Simulation summary

Within r2SCAN+rVV10, glassy SiCaBOxNy (Si:Ca:B = 65:19:16, O:N = 62:38) (remark: a learned potential made the glass) is found to have a speed of sound (longitudinal) of 6.96 km/s and a transverse sound velocity of 3.88 km/s.
CsCl-type CsBr (Pm-3m) was studied in r2SCAN+D4, where its longitudinal sound speed c_l equals 2.57 km/s, its transverse sound velocity equals 1.49 km/s and its Debye temperature θ_D equals 144 K. Experimentally, it has a longitudinal speed of sound of 2.464 km/s (CsCl structure, polycrystal, derived from elastic constants and density, VRH average), a transverse speed of sound of 1.413 km/s (CsCl type, single crystal, 286 K, Hill average of single-crystal constants, ultrasonic pulse) and a Debye temperature of 148.8 K.
Within r2SCAN+rVV10, amorphous Si70Y16B14 oxide (remark: a learned potential made the glass) is found to have a speed of sound (longitudinal) of 5.14 km/s and a transverse sound velocity of 2.95 km/s.
monoclinic copper germanium sulfide was studied in r2SCAN+D3, where its longitudinal sound speed c_l equals 5.46 km/s, its transverse sound velocity equals 2.86 km/s and its Debye temperature θ_D equals 360 K. Experiment gives it a longitudinal speed of sound of 5.66 km/s (298 K, ultrasonic) and a Debye temperature of 254 K (300 K).
Within r2SCAN+rVV10, glassy B0.55Si0.24Y0.21O1.62 (remark: a learned potential made the glass) is found to have a speed of sound (longitudinal) of 5.51 km/s and a transverse sound velocity of 3.00 km/s.
spinel mercury chromium selenide was studied in LAK, where its longitudinal sound speed c_l equals 4.01 km/s, its transverse sound velocity equals 2.06 km/s and its Debye temperature θ_D equals 236 K. In the lab, HgCr2Se4 (Fd-3m) shows a Debye temperature of 540 K (spinel, high temperature range).
magnetite (iron(II,III) oxide) was studied in rVV10, where its longitudinal sound speed c_l equals 6.83 km/s, its transverse sound velocity equals 3.21 km/s and its Debye temperature θ_D equals 489 K. In experiments on it, the longitudinal speed of sound is 7.4 km/s (magnetite), the transverse speed of sound is 3407 m/s (magnetite, inverse spinel, single crystal, isotropic aggregate average from single-crystal constants, GHz ultrasonic interferometry) and the Debye temperature is 334 K (300 to 800 K, effective value for Fe on tetrahedral A site only, from recoil-free fraction, Mössbauer line areas).
glassy Si0.55B0.45O1.775 was studied in r2SCAN+rVV10 (remark: a learned potential made the glass), where its speed of sound (longitudinal) equals 4.80 km/s and its transverse sound velocity equals 2.88 km/s.
Within SCAN, A15 IrCr3 is found to have a longitudinal sound speed c_l of 5.77 km/s, a transverse sound velocity of 3.29 km/s and a Debye temperature θ_D of 466 K. Measurements on it find a Debye temperature of 449 K (calorimetric, specific heat).
Within r2SCAN+rVV10, glassy SiO2–B2O3–BaO–Na2O–K2O (69.4 mol% SiO2, 10.8 mol% B2O3, 3.1 mol% BaO, 10.4 mol% Na2O, 6.3 mol% K2O) (remark: a learned potential made the glass) is found to have a speed of sound (longitudinal) of 4.65 km/s and a transverse sound velocity of 2.80 km/s.
glassy SiMgYBOxNy (Si:Mg:Y:B = 62:17:11:10, O:N = 80:20) was studied in r2SCAN+rVV10 (remark: a learned potential made the glass), where its speed of sound (longitudinal) equals 6.45 km/s and its transverse sound velocity equals 3.64 km/s.